Computed values

We ran r²SCAN+U+rVV10 on Mn$_2$PdO$_6$ [P$\bar{3}$1m] (at T = 600 K) and found that its intragrain lattice thermal conductivity along a for a grain size of 100 nm is 36 W/m·K, its intragranular κ$_{lat}$ along the b axis (grain size 100 nm) is 36 W/m·K and its κ$_L$ ∥ c (within one 100 nm grain) is 1.6 W/m·K.
We ran DFT-r2SCAN on TiNbMnFe [P4mm] and found that its Bader partial charge averaged over Ti sites is 1.24 e, its Bader partial charge averaged over Nb sites is 0.73 e, its Bader partial charge averaged over Mn sites is -0.92 e and its Bader partial charge averaged over Fe sites is -1.05 e.
When tetragonal BiOBr [P4/nmm] ((001)-plane biaxial strain: -4.5%) is calculated with mTASK, the strong optical absorption onset E$_{onset}$ at 10 μm⁻¹ is 5.153 eV, the R at 589 nm is 14.93 %, the index of refraction at 589 nm is 2.259, the extinction coefficient at 589 nm is 0.000, the index of refraction at 193 nm is 2.894 and the extinction coefficient at 193 nm is 1.615. Experiment gives BiOBr (layered BiOBr, P4/nmm) a refractive index of 2.2 (nanostructure, at 1550 nm, in the basal plane, spectral ellipsometry).
When 2H-SnS2 [P-3m1] (+3.6% shear strain between [0001] and [11-20]) is calculated with PBEsol on HSE06 bands + SOC, the μ$_n$ (directional avg., T = 300 K) is 53.04 cm2/V·s. Measurements on unstrained SnS2 (P-3m1) find an electron mobility of 50 cm²/(V s) (single crystal).
When FeBiO [R$\bar{3}$m] is calculated with DFT-r2SCAN, the electronic DOS in a window of about ±0.2 eV centered on the Fermi energy is 0.530 states/eV per atom and the largest on-site spin moment is 3.732 Bohr magnetons.
We ran SG4 on CsK2Tl3I6 [Cm] and found that its volume per atom is 44.9 A^3/atom.
We ran r²SCAN with HSE06 band edges on the V$_{\mathrm{O}}$ defect in Ag$_2$InGaO$_4$ [P$\bar{3}$m1] (2d site at fractional coordinates 1/3, 2/3, 0.42, in equilibrium with the competing phases the host would decompose into) (remark: further charges may be stable) and found that its energy of formation for net charge +1 with the electron chemical potential at the VBM is 1.77 eV and its energy of formation for net charge 0 with the electron chemical potential at the VBM is 3.04 eV.
When AgGa$_2$AsSe$_2$ [I$\bar{4}$m2] (at T = 300 K) is calculated with r²SCAN+rVV10, the median group speed of heat-carrying modes in the direction of poorest heat conduction is 1.4 km/s and the κ-weighted median phonon lifetime for transport along the least conductive direction is 25 ps.
When cubic perovskite SrFeO$_3$ [Pm$\bar{3}$m] is calculated with SevenNet-0 (machine-learned potential), the volume per atom is 12.0 A^3/atom.
When Cs2HgCl4 [Pnma] is calculated with r²SCAN+rVV10, the E_above_hull is 17 meV per atom, the E$_{coh}$ per atom is 2.81 eV/atom, the density ρ is 4.19 g/cm³ and the SOC-corrected formation energy is -1.729 eV/atom.
When CaSb2Te4 [R-3m] (at 300 K) is calculated with r²SCAN+rVV10, the median group speed of heat-carrying modes in the direction of poorest heat conduction is 0.86 km/s and the κ-weighted median phonon lifetime for transport along the least conductive direction is 35 ps.
When ZnGa$_2$O$_4$(100)/NaInSe$_2$(10$\bar{1}$4) is calculated with r²SCAN+rVV10, the work of separation (WoS) is 1.08 J/m², the d$_{min}$ (film–substrate) is 2.13 angstrom and the interface dipole is 2.15 eV.